Laboratory data

| compound | cell volume V [Å³], measured |
|---|---|
| H4BrN (P-43m, 6 atoms per cell, diffraction) | 64 |
| Bi2Pd (I4/mmm, 6 atoms per cell, powder X-ray diffraction) | 147.2 |
| IrGe4 (hexagonal, P3121, Z = 3) | 259.6 |
| Zr (alpha, close-packed hexagonal, P63/mmc, 2 atoms per cell) | 46.57 |
| Nd (dhcp, P63/mmc, 4 atoms per cell, 298 K) | 136.8 |
| Nb2O5 (I4/mmm, Z = 16, diffraction) | 1601 |
| DyCuAs2 (P4/nmm, Z = 2, 295 K, diffraction) | 148.5 |
| LaOs2 (C15 Cu2Mg type, Fd-3m, 24 atoms per cell) | 463 |
| Sr2InSbO6 (cubic, Fm-3m, 40 atoms per cell) | 528.7 |
| Cs3GaP2 (P21/c, Z = 8, diffraction) | 1807 |
| ZrAl2 (C14, P63/mmc, 12 atoms per cell) | 210.5 |
| SiC (α, wurtzite, P63mc, Z = 2) | 41.43 |
| GdCo2B2 (I4/mmm, 10 atoms per cell, single crystal, 298 K) | 121.5 |
| CuLi2N (C32 type (approximately), P6/mmm, Z = 1, approximate composition) | 44.21 |
| KBS2 (R-3c, hexagonal axes, 72 atoms per cell, diffraction) | 1757 |
| Cs2KTbCl6 (elpasolite (cubic K2NaAlF6 type), Fm-3m, 40 atoms per cell, powder X-ray diffraction) | 1390 |
| PbI2 (P-3m1, 3 atoms per cell, powder X-ray diffraction) | 125.8 |
| KAl11O17 (P63/mmc, Z = 2) | 616.3 |
| TiB2 (AlB2 type, P6/mmm, 3 atoms per cell) | 25.66 |
| Ag2Te (high hessite, Fm-3m, 12 atoms per cell, cubic high-temperature form) | 283.6 |
| AlNTi3 (cubic antiperovskite, Pm-3m, 5 atoms per cell) | 69.43 |
| YMnO3 (hexagonal, P63cm, 30 atoms per cell, 6 K, neutron powder diffraction) | 369.9 |
| C20H22N2O (P1, 45 atoms per cell, 296 K, diffraction) | 435.7 |
| C11H9NO2 (P-1, Z = 2, 193 K, diffraction) | 451.1 |